Simulation summary

Crystal & Space group & System & Functional & Result & experiment \\
\hline
zircon-type ScPO$_{4}$ & I4$_{1}$/amd & - & HSE06 hybrid DFT & calculated E$_{g}$ 6.72 eV & optical gap 7.0 eV (single crystal, excitonic) \\
tetragonal AcOsPO & P4/nmm & - & PET-MAD & thermal pressure coefficient at room temperature from a machine-learning potential 2.67 MPa/K & - \\
orthorhombic InBr & Cmcm & - & r2SCAN meta-GGA & density 4.97 g/cc; energy relative to the most stable decomposition products -25 meV atom⁻¹; crystal binding energy relative to isolated atoms 2.63 eV per atom & density 4.96 g/cm³ (orthorhombic) \\
trigonal Sc$_{2}$GaN$_{3}$ & P-3m1 & in the unit cell of Sc$_{2}$InN$_{3}$ & DFT-LDA & calculated E$_{g}$ (direct) 1.910 eV & - \\